## Ni7Fe2 (P-31m)
r2SCAN results
energy above the convex hull: 79 meV atom⁻¹
cohesive energy (E_coh): 4.69 eV atom⁻¹
density of states at the Fermi energy: 0.78 per eV per atom
Sommerfeld parameter γ from the bare DOS at EF: 16.65 mJ/(mol K²)
ρ: 8.91 g/cm³

## CdHg3Se4 (Pmn21)
r2SCAN+rVV10 results
vibrational entropy at 50 K: 110.4 J/(mol K)
vibrational entropy at 100 K: 201.6 J/(mol K)
vibrational entropy at 200 K: 323.2 J/(mol K)
vibrational entropy at 298 K: 399.2 J/(mol K)
vibrational entropy at 600 K: 536.8 J/(mol K)
vibrational entropy at 1000 K: 637.6 J/(mol K)

## TaGaBaO5 (C2/c)
r2SCAN results
vibrational entropy at 50 K: 16.8 J/(mol K)
vibrational entropy at 100 K: 49.6 J/(mol K)
vibrational entropy at 200 K: 117.6 J/(mol K)
vibrational entropy at 298 K: 174.4 J/(mol K)
vibrational entropy at 600 K: 295.2 J/(mol K)
vibrational entropy at 1000 K: 392.0 J/(mol K)

## NiPt5GeSi2 (I-4m2), (100) surface, 3.9 Å slab
PBEsol+DMFT results
Sommerfeld constant: 13.527 mJ/(mol K²)

## Sc4Sb3As (Pm-3m)
PBEsol results
remark: doubtful: differences from other cells or methods may come from unequal k-meshes, smearings or other settings
isobaric heat capacity at room temperature: 191.84 J/(mol K)
entropy at 298.15 K: 274.56 J/(mol K)

## RuFeLaP2 (I-4m2)
r2SCAN results
energy above the convex hull: 59 meV atom⁻¹
cohesive energy (E_coh): 5.31 eV atom⁻¹
density of states at the Fermi energy: 0.71 per eV per atom
Sommerfeld parameter γ from the bare DOS at EF: 8.35 mJ/(mol K²)
ρ: 7.00 g/cm³

## CrCl3 (C2/m)
r2SCAN+U+rVV10 results
vibrational entropy at 50 K: 10.0 J/(mol K)
vibrational entropy at 100 K: 33.2 J/(mol K)
vibrational entropy at 200 K: 78.8 J/(mol K)
vibrational entropy at 298 K: 112.8 J/(mol K)
vibrational entropy at 600 K: 178.8 J/(mol K)
vibrational entropy at 1000 K: 228.8 J/(mol K)
lab value: standard entropy = 123 J/(mol K) (298.15 K, evaluated compilation)

## rhombohedral lanthanum oxyfluoride (LaOF) (R-3m)
r2SCAN results
isochoric heat capacity CV at T = 50 K: 11.1 J/(mol K)
isochoric heat capacity CV at T = 100 K: 32.4 J/(mol K)
isochoric heat capacity CV at T = 200 K: 56.4 J/(mol K)
isochoric heat capacity CV at T = 298 K: 65.1 J/(mol K)
isochoric heat capacity CV at T = 600 K: 72.0 J/(mol K)
isochoric heat capacity CV at T = 1000 K: 73.8 J/(mol K)

## Mg2CaSb2 (P-3m1), external pressure of 6 GPa
PBEsol results
lowest optical-branch frequency at the BZ center (negative for an imaginary mode): 89.37 cm^-1
average linear CTE at room temperature: 8.903 ppm/K
basal-plane linear expansion coefficient α⊥ at room temperature: 7.531 ppm/K
c-axis coefficient of thermal expansion (CTE) at room temperature: 11.65 ppm/K
Gruneisen gamma at room temperature: 1.131
isobaric heat capacity at room temperature: 117.15 J/(mol K)

## TiYAs (I4/mmm)
r2SCAN results
energy above the convex hull: 88 meV atom⁻¹
cohesive energy (E_coh): 5.01 eV atom⁻¹
density of states at the Fermi energy: 0.60 per eV per atom
Sommerfeld parameter γ from the bare DOS at EF: 4.26 mJ/(mol K²)
ρ: 5.74 g/cm³

## RuNi3Ca2As4 (P-4m2)
r2SCAN results
energy above the convex hull: 35 meV atom⁻¹
cohesive energy (E_coh): 4.28 eV atom⁻¹
density of states at the Fermi energy: 0.55 per eV per atom
Sommerfeld parameter γ from the bare DOS at EF: 12.9 mJ/(mol K²)
ρ: 6.62 g/cm³

## PdPtTeO6 (P-31c)
r2SCAN results
isochoric heat capacity CV at T = 50 K: 23.4 J/(mol K)
isochoric heat capacity CV at T = 100 K: 63.9 J/(mol K)
isochoric heat capacity CV at T = 200 K: 126.9 J/(mol K)
isochoric heat capacity CV at T = 298 K: 164.7 J/(mol K)
isochoric heat capacity CV at T = 600 K: 206.1 J/(mol K)
isochoric heat capacity CV at T = 1000 K: 217.8 J/(mol K)